Calculated properties

r²SCAN run on SrMg2Au4 (I4/mmm, tetragonal) finished: atomic volume = 20.5 Å3/atom
PBE run on Rb4ZnO3 (C2/c, monoclinic) finished: atomic volume = 24.1 Å3/atom
r²SCAN+rVV10 run on Cs3(PF6)2Br (R-3c, rhombohedral) finished: crystal density = 3.54 g/cm^3, signed distance to the hull of all other phases (positive above) = 23 meV atom⁻¹, cohesive energy of the solid = 4.14 eV per atom
vdW-DF-cx run on delafossite CuGaO2 (R-3m) finished: atomic volume = 11.2 Å3/atom; vs expt.: volume 11.32 Å³/atom (diffraction)
r²SCAN+rVV10 run on Cd2As3Cl (C2/c, monoclinic) finished: net magnetization = 0.00 Bohr magnetons per atom
PBEsol run on CaRuBH (P4/nmm, tetragonal) finished: electrical resistivity at 300 K = 56.3 μΩ·cm
VASP (PBEsol with hybrid band edges) run on cubic BN, doped with 10^18 cm⁻³ Be, grown at 900 °C with anion share 0 (remark: an upper limit) finished: log₁₀ of the free-hole density n_h in cm⁻³ = 0.0000
PBEsol run on GaAlSb2 (R-3m, rhombohedral) finished: ΔH_f = 0.02 eV per atom
r²SCAN+rVV10 run on Ac3Au3As4 (I-43d, cubic) finished: ΔH_f = -1.03 eV per atom
r²SCAN run on K2NaIF2 (P21/m) finished: net magnetization = 0.00 Bohr magnetons per atom
PBEsol run on Ni3Be2Si3 (R3m, rhombohedral) finished: atomic volume = 11.4 Å3/atom
r²SCAN+rVV10 run on Zn2GaAsTe2 (Imm2, orthorhombic) finished: crystal density = 5.60 g/cm^3, signed distance to the hull of all other phases (positive above) = 61 meV atom⁻¹, cohesive energy of the solid = 2.85 eV per atom
optB88-vdW run on NbS2, neutral Nb_S in a sheet, supercell size: 36 atoms, chemical potential limit: S-rich (remark: doubtful: it includes the strain energy of another functional's geometry) finished: E_form = 6.81 eV
r²SCAN run on Ba2YAuO6 (Fm-3m, cubic) finished: crystal density = 7.39 g/cm^3, signed distance to the hull of all other phases (positive above) = -11 meV atom⁻¹, cohesive energy of the solid = 5.19 eV per atom
r²SCAN run on PbScO(BO3) (Pnma, orthorhombic), ISPIN = 1 finished: crystal density = 5.70 g/cm^3, cohesive energy of the solid = 6.18 eV per atom
PBE run on TiMo2(010) slab (Fmmm, orthorhombic), slab thickness = 9.1 Å finished: electron work function = 4.53 eV
r²SCAN run on B2 YZn (Pm-3m, cubic) finished: dimensionless electron–phonon coupling λ_el-ph = 0.568, electron mean free path (EMFP) at 300 K = 3.082 nm
PBEsol run on La2RhCuAs2 (P-6m2, hexagonal) finished: ΔH_f = -1.06 eV per atom
PBEsol run on galena (PbS) (Fm-3m), +1% biaxial strain in the (001) plane (remark: without LO-TO splitting) finished: highest optical phonon frequency at Γ = 76 cm⁻¹; vs expt.: unstrained PbS (Fm-3m): highest zone-centre phonon 65 cm⁻¹ (at 300 K)
r²SCAN run on Cs5Sr2F9 (C2/m, monoclinic) finished: crystal density = 4.29 g/cm^3
PBEsol run on NaPCO (R3m, rhombohedral) finished: static dielectric constant = 9.7
r²SCAN run on elpasolite Cs2NaLaF6 finished: atomic volume = 19.8 Å3/atom
r²SCAN+rVV10 run on LiSrSb (P-6m2, hexagonal), ISPIN = 1 finished: crystal density = 4.21 g/cm^3, cohesive energy of the solid = 3.15 eV per atom
r²SCAN run on NbO2 (P42/mnm, tetragonal) finished: ΔH_f = -2.75 eV per atom; vs expt.: NbO2 (I41/a): formation enthalpy -796.2 kJ/mol (298 K)